DFT results

PET-MAD-S 1.6+D3(BJ) (machine-learned potential) gives Rb2CdF2Cl2 (I4/mmm, #139) (at 1.5 GPa) an atomic volume of 22.3 Å^3/atom.

vdW-DF3-opt2 predicts that LaCuO3 (Pm-3m, #221) (at 4 GPa) has an atomic volume of 11.2 Å^3/atom. When LaCuO3 (P4/mmm) at ambient pressure is measured, the volume is 11.59 Å³/atom (diffraction).

SevenNet-0 (machine-learned potential) gives Cs2PuO2Br4 (C2/m, #12) an atomic volume of 35.5 Å^3/atom.

r2SCAN meta-GGA predicts that CeHf3O8 (P-1, #2) has an atomic volume of 12.2 Å^3/atom.

HSE06 hybrid DFT gives Ti2Fe2Ir2AlGa (P-4m2, #115) (1 + 1 superlattice) an atomic volume of 13.1 Å^3/atom.

r2SCAN+rVV10 predicts that BaSeS3 (P21/m) has an atomic volume of 26.7 Å^3/atom.

r2SCAN meta-GGA gives Zr2Co3Ir (R-3m, #166) an atomic volume of 14.9 Å^3/atom.

r2SCAN+rVV10 predicts that Ca3SnI2 (P3112, #151) has an atomic volume of 34.4 Å^3/atom.